YScSi2O7 [C2] was studied in DFT-PBE, where its formation enthalpy equals -3.15 eV/atom.
Hf2NCl2 [R-3m] was studied in rev-vdW-DF2, where its formation enthalpy equals -1.77 eV/atom.
Within DFT-PBEsol, tetragonal B1 O4 W1 [No. 141] is found to have a formation enthalpy of -2.16 eV/atom.
Within DFT-PBEsol, TiSiC2 [P-4m2] (-1.6% biaxial strain in the (110) plane) is found to have an isotropic shear modulus μ (Hill approximation) of 57.53 GPa, a VRH Young's modulus of 157.3 GPa, an energy relative to the unstrained structure of 3.544 meV per atom, a mean in-plane stress (negative in compression) of -3.048 GPa and an isotropic Poisson ratio (VRH) of 0.367.
Within DFT (r2SCAN), tetragonal As1 K1 Mg1 [No. 129] is found to have a density of 2.86 g/cm³, a ΔE vs. competing phases of -123 meV per atom and a cohesive energy of the solid of 2.66 eV/atom.
Experimentally, FeSe2 (Pnnm) has a = 4.8, b = 5.782, c = 3.583 Å (diffraction, on the paper's own axes). Experimentally, FeSe2 (ferroselite, Pnnm) at ambient pressure has a density of 7.134 g/cm³ (298 K, X-ray cell volume). ferroselite (FeSe2) (at 4 GPa) was studied in DFT-PBEsol, where its unit-cell parameter a equals 4.679 Å, its unit-cell parameter b equals 5.647 Å, its cell length c equals 3.518 Å, its density equals 7.638 g/cm³, its ⟨dNN⟩ equals 2.308 Å and its smallest first-neighbour distance of iron equals 2.308 Å.
Within DFT (r2SCAN), tetragonal Cu1 Si1 Zr1 [No. 129] is found to have an electron-phonon resistivity at 300 K along the direction of highest conductivity of 11.26 μΩ cm, a ratio of the largest to the smallest principal resistivity of 1.21, a Ziman resistivity ρe-ph at T = 77 K (r²SCAN) of 1.37 μΩ cm, a temperature coefficient of resistivity (TCR) due to electron-phonon scattering at 300 K, calculated with r2SCAN of 0.39 % per K, a Drude momentum relaxation time at T = 300 K calculated with r²SCAN of 18.4 fs and a plasma energy ħω_p (r2SCAN) of 4.72 eV.
orthorhombic Al1 Ni1 Ti1 [No. 63] was studied in DFT (r2SCAN), where its bulk elastic modulus equals 152 GPa.
Within PET-OMat-S (machine-learned potential), tetragonal Cd2 Zr1 [No. 139] is found to have a formation enthalpy of -0.11 eV/atom.
Within DFT (r2SCAN), orthorhombic As4 Ba2 Mn3 [No. 44] is found to have a density of 5.59 g/cm³, a ΔE vs. competing phases of 9 meV per atom, a cohesive energy of the solid of 3.78 eV/atom and a DOS at the Fermi level of 0.02 per eV per atom.
LiNbRhGa [F-43m] was studied in DFT (r2SCAN), where its calculated Eg equals 0.62 eV.
Within linear response in PBEsol, cubic As1 Hf1 [No. 225] is found to have a λe-ph of 0.94.
Within DFT (r2SCAN), tetragonal Rb5 S4 Tl1 [No. 111] is found to have a formation enthalpy of -0.83 eV/atom.
Within r2SCAN+U, FeSeO4 [Cmcm] is found to have a density of 4.36 g/cm³.
tetragonal Al2 Nb1 [No. 139] was studied in DFT-PBEsol, where its unit-cell parameter a equals 3.091 Å, its cell length c equals 10.12 Å, its density equals 5.041 g/cm³, its ⟨dNN⟩ equals 2.734 Å, its smallest first-neighbour distance of niobium equals 2.790 Å and its first-shell Nb bond distance (max.) equals 3.329 Å.
rhombohedral Ca1 P2 Th1 [No. 166] was studied in r2SCAN+rVV10, where its net magnetic moment μ equals 0.00 μ_B/atom.
PbMnF6 [Fm-3m] was studied in DFT (r2SCAN), where its calculated minimum vertical gap between the valence and conduction bands equals 3.16 eV.
When V3Ge (Pm-3n) is measured, the volume is 13.65 Å³/atom (diffraction). Within DFT-PBEsol, A15 V3Ge [No. 223] is found to have an average volume per atom of 13.0 Å3/atom.
Cr2Fe3Ge2 [R3m] was studied in DFT-PBE, where its average volume per atom equals 12.4 Å3/atom.
Within GFN1-xTB (tight binding), cubic In1 N1 [No. 216] is found to have an isotropic shear modulus μ (Hill approximation) of 30.80 GPa, a VRH Young's modulus of 81.59 GPa, an elastic stiffness coefficient c11 of 110.4 GPa, an elastic stiffness coefficient c12 of 61.04 GPa, an elastic stiffness coefficient c44 of 35.72 GPa and an isotropic Poisson ratio (VRH) of 0.325.
B2 ScRu ([110] axis strained uniaxially by +3%) was studied in DFT (r2SCAN), where its DOS within ~0.2 eV of EF equals 0.807 states/eV per atom, its mean Fermi velocity ⟨vF⟩ equals 5.694 10⁵ m/s, its energy relative to the unstrained structure equals 6.219 meV per atom and its uniaxial stress (tension positive) equals 4.050 GPa.
Within DFT (r2SCAN), triclinic Cs9 Ni8 O17 [No. 2] is found to have a calculated minimum vertical gap between the valence and conduction bands of 0.21 eV.
Within PET-MAD-S 1.6+D3(BJ) (machine-learned potential), a 2D slab of rhombohedral S3 Sb2 [No. 166] (1 ML) is found to have a cleavage energy of 0.36 J/m².
Within DFT (r2SCAN), alpha-Ti [P63/mmc] (at 12 GPa) is found to have an out-of-plane (c-axis) ρλ product of 9.503 10⁻¹⁶ Ω m².